First-principles data

GaBr2I [P-1], at 6 GPa by BEEF-vdW → mean atomic volume 28 Å³/atom
euclase (BeAlSiO4(OH)) by r²SCAN → electron effective mass 0.48 m0
Mg3NiRh2In3 [P-62m] by r²SCAN → L* (CIELAB colour) 80, CIELAB a* (+ red, − green) 3, color parameter b* 8, CIELAB chroma C* 8
CaAgAs [P-62m], (11-20) surface, ending in half a plane of Ca over Ag and, on the other side, ending in half a plane of Ca over Ca by r²SCAN → mean surface excess energy per unit area 1.01 J/m², average of the principal surface stresses (mean of both faces, tension positive) 0.8 N/m
CsLiNd2Se4 [Cmcm] by r2SCAN+rVV10 → hole effective mass along c 0.71 m0, m*h,a 1.8 m0, hole effective mass along the b axis 4.0 m0
ZnMnAlS4 [Imma] by r²SCAN → magnitude of the Mn quadrupole coupling constant 11.0 MHz, maximum manganese nuclear quadrupole resonance (NQR) frequency 3.28 MHz, principal EFG component Vzz at the Al site -0.65 ×10²¹ V/m², ηQ(Al) 0.48, magnitude of the Al quadrupole coupling constant 2.29 MHz, maximum aluminum nuclear quadrupole resonance (NQR) frequency 0.659 MHz
Au3Cu [Cmmm] by EAM (force field) → mean atomic volume 16 Å³/atom; vs lab value: Au3Cu (Pm-3m): volume 15.58 Å³/atom (diffraction)
NaSrPS4 [P21/m] by r2SCAN+rVV10 → electron effective mass 0.82 m0
bismuth (0001) on Ti-ended titanium silicon carbide (0001) by r2SCAN+rVV10 → ideal work of separation 1.84 J/m², effective work of adhesion min(W_sep, 2γ_metal) 0.622 J/m², wetting angle θ 0 °, interfacial distance 2.43 angstrom
Rb2PbTeS [P21/m] by r2SCAN+rVV10 → mean atomic volume 41 Å³/atom
ScInS3 [P21/m] by r2SCAN+rVV10 and r2SCAN → Fröhlich coupling constant α for electrons 2.17, electron polaron binding energy 73 meV, polaronic electron mass 1.5 m0, hole–LO-phonon Fröhlich coupling αh 1.90, hole-polaron binding energy Eb 67 meV, polaronic hole mass 1.3 m0
Mg2Ni3O8 [C2/m] by r2SCAN+U, harmonic → average phonon frequency (r2SCAN+U) 443 cm⁻¹, zero-point energy (r2SCAN+U) 82.3 meV atom⁻¹, phonon ω_max (r2SCAN+U) 741 cm⁻¹, harmonic CV per unit volume at 298 K from r2SCAN with a Hubbard U correction 2.94 MJ/(m³·K)
ordered Sn0.25Ge0.75S [Pm], mobile holes (h⁺) by HSE06 with spin–orbit coupling → Seebeck coefficient at 600 K and a carrier concentration of 1e+18 cm⁻³ 666 μV K⁻¹, Seebeck coefficient at 600 K and a carrier concentration of 1e+19 cm⁻³ 468 μV K⁻¹, Seebeck coefficient at 600 K and a carrier concentration of 1e+20 cm⁻³ 275 μV K⁻¹, Seebeck coefficient at 600 K and a carrier concentration of 1e+21 cm⁻³ 107 μV K⁻¹
MgZnNiTi3O9 [P3] by HSE → clamped-ion dielectric permittivity ε(∞) 4.69, RI 2.17, birefringence Δn 0.192, electronic zero-frequency reflectivity R(0) 0.136, clamped-ion polarisability 20.2 Å³ per formula unit
TiNi2Pt [P4/mmm] by N12-SX → calculated band gap 0.0 eV
tetragonal cadmium tin phosphide (110)/silica (100) (P41212) interface by r2SCAN+rVV10 → shortest nearest-neighbor distance across the interface 1.64 angstrom
MnF3 [C2/c] by HSE → clamped-ion dielectric permittivity ε(∞) 2.74, RI 1.65, birefringence Δn 0.072, electronic zero-frequency reflectivity R(0) 0.061, clamped-ion polarisability 4.43 Å³ per formula unit
TiTaAgAl [Pmmm] by rMS-RPBEl → formation enthalpy -0.1 eV atom⁻¹
pseudobrookite-type Ti3O5 by r²SCAN → Ep,mid/Ep,max of the three principal plasma energies 0.70, solar-weighted absorptance of a planar surface 73 %, localised surface plasmon Q factor (−ε1/ε2) for 555 nm light 0.00, reflectivity at 555 nm 6 %, polarization contrast in reflectance at 555 nm 7 points
LaGaOS2(010) slab [Pbcm], S termination above La by r²SCAN → surface energy per unit area 0.8 J/m²
Fr2ZnTiS4 [Fddd] by r2SCAN+rVV10 → formation enthalpy -1.5 eV atom⁻¹
half-Heusler LiAlSi by r²SCAN → hull distance 0.0 meV atom⁻¹, cohesive energy Ec 3.53 eV atom⁻¹, mass density 1.99 g/cm^3
Pd2Cm2O7 [Fd-3m] by r²SCAN → calculated min. direct gap 0.49 eV
ordered TlHg0.5Zn0.5Cl3 [C2/m] by r2SCAN+rVV10 → principal EFG component Vzz at the Tl site -2.58 ×10²¹ V/m², ηQ(Tl) 0.07, principal EFG component Vzz at the Zn site 7.28 ×10²¹ V/m², ηQ(Zn) 0.05, magnitude of the Zn quadrupole coupling constant 21.5 MHz, maximum zinc nuclear quadrupole resonance (NQR) frequency 6.44 MHz